First-principles data

Q: What does r2SCAN shifted to the HSE06 gap give for Ag2BeSiO4 (space group Pca21)?
A: The a-axis refractive index at 589 nm is 1.99, the real part of the refractive index for E ∥ b at 589 nm is 1.97 and the n (E ∥ c, λ = 589 nm) is 1.99.

Task: estimate the rVV10 result for C9F5N (space group P-1, #2).
Answer: min. optical phonon freq. at Γ (imag. as negative) 29.79 cm⁻¹

Task: estimate the r2SCAN+rVV10 result for Ag2Te3 (space group R-3m, #166).
Answer: worst-axis ρ0λ 12.3 ×10⁻¹⁶ Ω m²

Task: estimate the r2SCAN meta-GGA result for NbON (space group P2_1/m, #11).
Answer: ΔE_hull 68 meV per atom, energy of cohesion 6.61 eV/atom and theoretical density 6.30 g/cm3

Q: What does r2SCAN+U+rVV10 give for V3SI3Br4 (space group Cm, #8)?
A: The CB effective mass mn* within the layers is 5.6 m0, the electron effective mass for density of states calculations is 5.2 m0, the 300 K effective density of conduction-band states NC is 3e+20 cm^-3, the separation between the lowest conduction band and the next one of the same spin is 0.07 eV, the ΔE from CBM to opposite-spin CBM is 1.32 eV and the valence-band hole effective mass is 2.3 m0.

Q: What does r2SCAN meta-GGA give for Y6C3Cl5 (space group C2/m, #12)?
A: The unscreened Drude plasma energy is 2.13 eV, the lowest unscreened intraband plasma energy over electric-field directions is 0.63 eV, the lowest plasmon frequency is 1.02 eV, the width of the transparency window above the plasmon is 0.37 eV, the opaque-surface solar absorptance α_sol is 74 % and the visible light transmission (VLT) through a 10 nm film is 63 %.

Task: estimate the r2SCAN+rVV10 with HSE06 band edges result for the rubidium vacancy in InRb6P3S14 (space group C2/c, #15) (crystallographic site 8f, atomic coordinates (0.09, 0.12, 0.09)) (remark: further charges may be stable).
Answer: full width at half maximum of the emission band at 300 K for electron capture at charge 0 0.53 eV

Q: What does r2SCAN meta-GGA give for Nd4Si2O7Se3 (space group I41/amd)?
A: The per-axis rms displacement of Nd atoms from equilibrium at 0 K is 0.034 angstrom, the per-axis rms displacement of Si atoms from equilibrium at 0 K is 0.041 angstrom, the per-axis rms displacement of O atoms from equilibrium at 0 K is 0.056 angstrom and the per-axis rms displacement of Se atoms from equilibrium at 0 K is 0.043 angstrom.

Q: What does r2SCAN meta-GGA give for Ge2AlTaO6 (space group Pmm2, #25)?
A: The E_form is -2.2 eV/atom.

Task: estimate the r2SCAN+U result for MnCa2F6 (space group P4_2/mnm, #136).
Answer: electric field gradient Vzz at Ca 2.54 ×10²¹ V/m², EFG asymmetry parameter η at the Ca site 0.27, magnitude of the Ca quadrupole coupling constant 2.51 MHz, highest ν_NQR(Ca) 0.534 MHz, electric field gradient Vzz at Mn 2.59 ×10²¹ V/m² and EFG asymmetry parameter η at the Mn site 0.33

Q: What does r2SCAN+rVV10 give for CsTl2AtF2 (space group P21/m)?
A: The electric field gradient Vzz at Cs is 8.46 ×10²¹ V/m², the EFG asymmetry parameter η at the Cs site is 0.78, the magnitude of the Cs quadrupole coupling constant is 0.701 MHz, the highest ν_NQR(Cs) is 0.141 MHz, the electric field gradient Vzz at At is 20.8 ×10²¹ V/m² and the EFG asymmetry parameter η at the At site is 0.49.

Task: estimate the HSE06 hybrid DFT result for Co2CeBa2O6 (space group C2/m, #12).
Answer: theoretical smallest valence-to-conduction band separation at the same k-point 2.80 eV

Q: What does r2SCAN meta-GGA give for Al3Zr2Hf2 (space group P6/mmm, #191)?
A: The modulus of elasticity in shear is 88.8 GPa, the elastic modulus (E) is 212 GPa, the Poisson ratio is 0.19, the theoretical density is 7.57 g/cm3, the bulk modulus (K) is 116 GPa and the universal anisotropy factor AU is 0.04.

Q: What does r2SCAN meta-GGA give for Pr2AlGe6 (space group C2/m) (remark: 4f levels left out)?
A: The theoretical bandgap is 0.0 eV.

Q: What does r2SCAN meta-GGA give for monoclinic CoGe (space group C2/m) (at 300 K) (remark: metallic, and in good metals electrons carry most of the heat; the lattice part leaves out scattering by electrons, so may be too high)?
A: The electronic thermal conductivity from the Wiedemann–Franz law at 300 K is 49 W/m·K, the lattice thermal conductivity along the a axis within a single 100 nm grain is 2.5 W/m·K, the b-axis κph within one 100 nm crystallite is 4.1 W/m·K and the grain-interior phonon thermal conductivity parallel to c at 100 nm grain size is 3.6 W/m·K.

Q: What does r2SCAN meta-GGA give for Cu2Pd9Sc (space group P4/mmm, #123)?
A: The E_form is -0.3 eV/atom.

Q: What does r2SCAN meta-GGA give for Ni4Zr2HfSi4 (space group Immm, #71)?
A: The electric field gradient Vzz at Hf is 4.79 ×10²¹ V/m², the EFG asymmetry parameter η at the Hf site is 0.26, the magnitude of the Hf quadrupole coupling constant is 391 MHz, the highest ν_NQR(Hf) is 83.1 MHz, the electric field gradient Vzz at Zr is -4.09 ×10²¹ V/m² and the EFG asymmetry parameter η at the Zr site is 0.88.

Q: What does DFT-LDA give for La2Pt3Hg3 (space group Amm2) (-2.4% biaxial strain in the (001) plane)?
A: The electronic DOS in a window of about ±0.2 eV centered on the Fermi energy is 0.497 states/eV per atom.

Q: What does r2SCAN meta-GGA give for GaCrRh2 (space group I4/mmm, #139)?
A: The density of states at the Fermi level is 0.42 per eV per atom.

Task: estimate the r2SCAN meta-GGA result for Au2Ca3Ba (space group C2/m, #12).
Answer: ⟨V_Bader⟩(Ba) 32.0 Å³, ⟨V_Bader⟩(Ca) 22.1 Å³ and ⟨V_Bader⟩(Au) 52.5 Å³

Q: What does MS-PBEl give for Ga2AuLa (space group R-3m, #166) (biaxially strained by +3% in the (0001) plane)?
A: The electronic DOS in a window of about ±0.2 eV centered on the Fermi energy is 0.427 states/eV per atom, the mean Fermi speed is 5.787 10⁵ m/s, the strain energy is 18.39 meV per atom and the mean in-plane stress σ∥ (positive = tensile) is 4.664 GPa.

Q: What does HISS give for Zn3Cd4S5Te2 (space group R3m, #160) (pressurized to 4.5 GPa)?
A: The theoretical smallest direct gap is 0.757 eV.

Task: estimate the r2SCAN with HSE06 band edges result for a chlorine-on-sulfur substitution in Er3NdS6 (space group P2_1/m, #11) (2e (0.48, 0.25, 0.11)) (remark: further charges may be stable; 4f levels left out).
Answer: (+/0) level relative to the valence band maximum 1.76 eV and (+/0) level's depth below the conduction band minimum 0.04 eV

Q: What does r2SCAN meta-GGA give for Zn3Pd2Sc3 (space group P-62m, #189)?
A: The elastic stiffness C11 is 130 GPa, the elastic stiffness C12 is 75.6 GPa, the elastic stiffness C13 is 78.7 GPa, the elastic stiffness C33 is 115 GPa and the elastic stiffness C44 is 38.6 GPa.

Q: What does r2SCAN meta-GGA give for PdNi3ZrHf2As4 (space group Pm, #6)?
A: The hafnium 5d occupation number per atom is 3.1, the DOS-weighted average of E − EF over occupied Hf 5d states is -3.38 eV, the zirconium 4d occupation number per atom is 3.2, the DOS-weighted average of E − EF over occupied Zr 4d states is -3.08 eV, the nickel 3d occupation number per atom is 8.9 and the DOS-weighted average of E − EF over occupied Ni 3d states is -2.28 eV.

Task: estimate the r2SCAN meta-GGA result for CuPd4Fe3 (space group P4/mmm, #123).
Answer: worst-axis ρ0λ 14.1 ×10⁻¹⁶ Ω m² and transport spin polarization 48 %

Q: What does r2SCAN+U+rVV10 give for CdCl2-type NiCl2 (calculated at 300 K)?
A: The ω at 50% κph accumulation is 91 cm⁻¹ and the ω at 90% κph accumulation is 167 cm⁻¹.

Task: estimate the r2SCAN meta-GGA result for PuCe3N6 (space group P-1, #2).
Answer: volume magnetization μ0M 0.15 T

Task: estimate the HSE06 hybrid DFT result for Co3Fe2Ge (space group P-3m1, #164) (-2% [0001] uniaxial strain).
Answer: electronic DOS in a window of about ±0.2 eV centered on the Fermi energy 0.112 states/eV per atom, degree of spin polarisation around EF 99.80 %, maximum site-projected spin moment 3.314 μB, strain energy 5.737 meV per atom and stress along the uniaxial loading direction (positive for tension) -7.867 GPa

Q: What does GGA-PBEsol give for SnZn2GeSb4 (space group I-4, #82)?
A: The min. optical phonon freq. at Γ (imag. as negative) is 44.98 cm⁻¹.

Q: What does DD-r2SCANH+SOC give for AlIn3P4 (space group R3m, #160) (using the In3AlAs4 cell parameters)?
A: The theoretical smallest direct gap is 1.296 eV.
Experiment gives AlIn3P4 (alloy, P63mc) a band gap of 2.05 eV (nanostructure, 300 K, cathodoluminescence).

Task: estimate the r2SCAN meta-GGA result for In2ZnIr5B2 (space group P4/mbm, #127).
Answer: electronic density of states N(EF) with SO coupling 0.14 per eV per atom